Calculated properties

Compound  Symmetry  Case  Functional  Remark  Result  experiment
CuSr2F6(1 1 0)  Cmce, No. 64  outermost layer a half layer of F, subsurface Sr, from the bulk band edges  HSE  -  surface ionization energy 7.82 eV  -
Ba4As2Te(1 3 0)  Cc, No. 9  -  r2SCAN+rVV10  may be polar  surface energy 0.66 J/m2  -
W8Nb  I4/mmm, No. 139  -  GFN1-xTB (tight binding)  -  elastic constant C44 187.3 GPa; Poisson's ratio (Hill average) 0.289; longitudinal speed of sound in a polycrystal 5.339 km/s; transverse speed of sound in a polycrystal 2.907 km/s; elastic Debye temperature 377.3 K  -
AgRbB2Br8  R-3, No. 148  -  HSE  -  calculated least direct gap 4.92 eV; calculated band gap with spin-orbit coupling 4.69 eV  -
GdCuSn  P63mc  -  r²SCAN  -  mean Bader charge (Gd) 1.48 e; mean Bader charge (Cu) -0.58 e; mean Bader charge (Sn) -0.91 e  -
2H-tantalum(IV) selenide  -  -  r²SCAN  -  mean spins with what they induce (Ta) 1.18 μB  -
Nb3Pt(110) (Pm-3n) on a KBiS2(10-14) (R-3m) substrate  -  -  r2SCAN+rVV10  -  shortest distance across 2.39 Å; interface dipole 1.40 eV  -
Ga5AgS8  P-42m, No. 111  -  r2SCAN's bands fitted to HSE06's (with spin-orbit coupling)  -  band gap of the bands used, in HSE06 with spin-orbit coupling 2.32 eV  -
Re(NH3)2O(OH)2·2H2O  C2, No. 5  -  r2SCAN+rVV10  -  net magnetic moment 0.00 μB/atom  -
cesium trichlorocobaltate(II) (CsCoCl3)  P63/mmc, No. 194  +2.25% isotropic strain within the (0001) plane  GGA-PBEsol  -  net magnetic moment 0.60 μB/atom  -
rock-salt CaO  Fm-3m  -  r2SCAN+U (on a learned potential's structures, which DFT didn't relax again where its forces were small, with any size correction from that potential's own relaxations)  -  migration barrier for interstitial H along the easiest path 0.662 eV  -
BaCu2Se2  Pnma  -  r2SCAN+rVV10  -  volume 21.3 Å³/atom  volume 21.75 Å³/atom (diffraction)